With r2SCAN+D3(BJ), we obtain for 1T-titanium disulphide ([1-100]–[11-20] shear strain: +1.2%) a lowest Γ-point phonon frequency excluding acoustic modes (imaginary reported as negative) of 137.4 cm^-1.

With DFT (PBEsol), we obtain for Y2FeZnC [No. 123] (under uniaxial strain of +3.6% in the [110] direction) a DOS near E_F (about ±0.2 eV) of 0.430 states/eV per atom, a strain energy per atom of 7.418 meV atom⁻¹ and a σ (uniaxial, tension positive) of 3.856 GPa.

With r2SCAN+rVV10, we obtain for trinickel silicide (Ni3Si) [No. 139] a theoretical energy gap of 0.00 eV. When Ni3Si (Pm-3m) is measured, the band gap is 0 eV (metallic, no gap).

With DFT (r2SCAN), we obtain for the (20-25) facet of Sr2Rh3Ge [No. 166] a surface energy per unit area of 1.00 J m-2.

Calculations on Y7Ni2Se2 [No. 44] with DFT (r2SCAN) yield a worst-axis resistivity scaling figure of merit ρ_0 × λ of 99.5 ×10⁻¹⁶ Ω m² and a degree of spin polarization of the current of 26 %.

With DFT (r2SCAN), we obtain for Zr2RhAu6 [No. 12] a formation energy per atom of -0.48 eV/atom.

With r2SCAN+U, we obtain for GaCrAsO6 [P42nm] a local magnetic moment on Cr of 1.76 μ_B.

Calculations on Ba2IrPtIn4 [No. 38] (under uniaxial strain of +1% in the [010] direction) with DFT (PBEsol) (remark: doubtful) yield a DOS near E_F (about ±0.2 eV) of 0.380 states/eV per atom.

Calculations on NbSeSCl2 [No. 2] with r2SCAN+rVV10 shifted to the HSE06 gap yield a refractive index at 26° from [001] at a wavelength of 589 nm of 2.54, a refractive index at 589 nm in a direction 44° from the a axis of 2.61 and an index of refraction at 25° to the b-axis for a wavelength of 589 nm of 2.79.

Calculations on WSSe [No. 160] with HSE06+D3 yield a theoretical energy gap of 1.56 eV. Measurements on WSSe (R3m) find an optical gap of 1.77 eV (film, 1 layer, 295 K, micro-photoluminescence peak).

Calculations on Ag2HgSiSe3S [Cm] with r2SCAN + SOC (remark: The undoped crystal's own electrons and holes change the coefficient by 10 μV/K or more up to 10¹⁸ per cm³ at 600 K and up to 10¹⁹ at 900 K, and the second set's often at heavier doping and lower temperature too. Those values, of which some even have their sign reversed, hang on the gap, and on giving electrons and holes the same relaxation time. r2SCAN usually makes a gap too narrow. HSE06 gives these bands a gap of 1.21 eV) yield an intrinsic S(600 K) along the σ_max axis of -347 μV K⁻¹, an intrinsic S(900 K) along the σ_max axis of -258 μV K⁻¹, an intrinsic S at T = 600 K along the principal axis with the second-largest σ of -326 μV K⁻¹, an intrinsic S at T = 900 K along the principal axis with the second-largest σ of -246 μV K⁻¹, a Seebeck coefficient S of the undoped material at 600 K along the principal axis of lowest conductivity of -429 μV K⁻¹ and a Seebeck coefficient S of the undoped material at 900 K along the principal axis of lowest conductivity of -284 μV K⁻¹.

With r2SCAN and HSE06, we obtain for leningradite (PbCu3V2O8Cl2) a position of the strongest infrared absorption band of 715 cm^-1, a band strength A of the most intense IR absorption of 2227 km/mol, a total intensity of the IR-active modes of 11769 km/mol and a highest polar LO phonon frequency of 931 cm^-1.

With DFT (r2SCAN), we obtain for LaMg5Ir2 [Immm] an elastic stiffness constant C11 of 106 GPa, an elastic stiffness constant C12 of 49.5 GPa, an elastic stiffness constant C13 of 45.3 GPa, an elastic stiffness constant C22 of 131 GPa, an elastic stiffness constant C23 of 32.1 GPa and an elastic stiffness constant C33 of 123 GPa.

With DFT (r2SCAN), we obtain for Ca2RhSn8 [P4/mmm] a V_zz at the Ca nucleus of 0.50 ×10²¹ V/m², an EFG asymmetry parameter η at the Ca site of 0.00, a magnitude of the Ca quadrupole coupling constant of 0.489 MHz, a highest NQR transition frequency for Ca of 0.105 MHz, a V_zz at the Rh nucleus of 0.78 ×10²¹ V/m² and an EFG asymmetry parameter η at the Rh site of 0.00.

Calculations on BaMgAsO4F [C2/c] with DFT (PBEsol) yield a CBM effective mass of 0.47 m0.

With DFT (r2SCAN), we obtain for FrKI2 [No. 166] a lowest Γ-point phonon frequency excluding acoustic modes (imaginary reported as negative) of 45.49 cm^-1.

Calculations on Be4Sn5As4 [No. 216] with DFT (r2SCAN) yield a volume of 76.3 Å^3/atom.

With r2SCAN with HSE06 band edges, we obtain for NiSi on Si(001), with segregated W (remark: this method failed its lab check) a Schottky barrier to the conduction band of 0.60 eV and a Schottky barrier to the valence band of 0.52 eV.

With r2SCAN shifted to the HSE06 gap, we obtain for ZnSnO3 [Pnma] a direct absorption onset at α = 1 μm⁻¹ of 3.44 eV, a theoretical offset of the absorption onset above the band gap of 0.35 eV, a direct absorption onset at α = 10 μm⁻¹ of 4.24 eV, a direct-transition absorption coefficient α(589 nm) of 0.00 per μm and a maximum theoretical PV efficiency for a 0.5-micrometer-thick absorber (direct absorption only) of 1.6 %.

With DFT (r2SCAN), we obtain for SrRhGa2 [No. 62] a volume of 20.1 Å^3/atom.

Calculations on IrPt [No. 141] with hybrid DFT (HSE06) yield a theoretical energy gap of 0.00 eV.

Calculations on La3MnAlS7 [No. 173] (AFM, alternating (0001) planes) with hybrid DFT (HSE06) yield a theoretical E_g^dir of 3.130 eV and a largest atomic spin magnetic moment of 4.413 μ_B.

With r2SCAN shifted to the HSE06 gap + SOC, we obtain for LiTlPo [No. 129] a theoretical offset of the absorption onset above the band gap of 0.40 eV, a direct absorption onset at α = 10 μm⁻¹ of 1.38 eV, a direct-transition absorption coefficient α(589 nm) of 49 per μm and a maximum theoretical PV efficiency for a 0.5-micrometer-thick absorber (direct absorption only) of 17.8 %.

With DFT (r2SCAN), we obtain for Ba3Sr2Ca4 [No. 12] an average QTAIM atomic volume of Ba of 49.9 Å^3, an average QTAIM atomic volume of Sr of 51.6 Å^3 and an average QTAIM atomic volume of Ca of 57.4 Å^3.